formula  space group  system  method  average volume per atom [A^3/atom]  expt.
AlB2N2P  I-4m2  -  r2SCAN  9  -
rock-salt NbC  -  -  RPBE  11  volume 11.16 Å³/atom (diffraction)
α-Ti  P63/mmc  -1.5% biaxial strain in the (0001) plane  PW91  17  unstrained Ti (P63/mmc): volume 17.66 Å³/atom (diffraction)
ordered Sc0.5Ga0.5N  R-3m  at 4 GPa  PBEsol  10  -
ordered ZnS0.5Se0.5  P3m1  -  PBEsol  21  -
BaCrHO2  Ama2  -  r2SCAN  13  -
P3N3Br10  Cm  -  r²SCAN+D4  31  -
CoBaLiGe  P21/m  -  PBE  23  -
ScCdCsSe3  Cmcm  -  r2SCAN  30  -
famatinite-type In0.25Ga0.75P  -  -  GFN1-xTB (tight binding)  23  -
CoSr2O2Br2  I4/mmm  -  r2SCAN  20  -
NaBi(CO3)2  I222  -  r2SCAN  17  -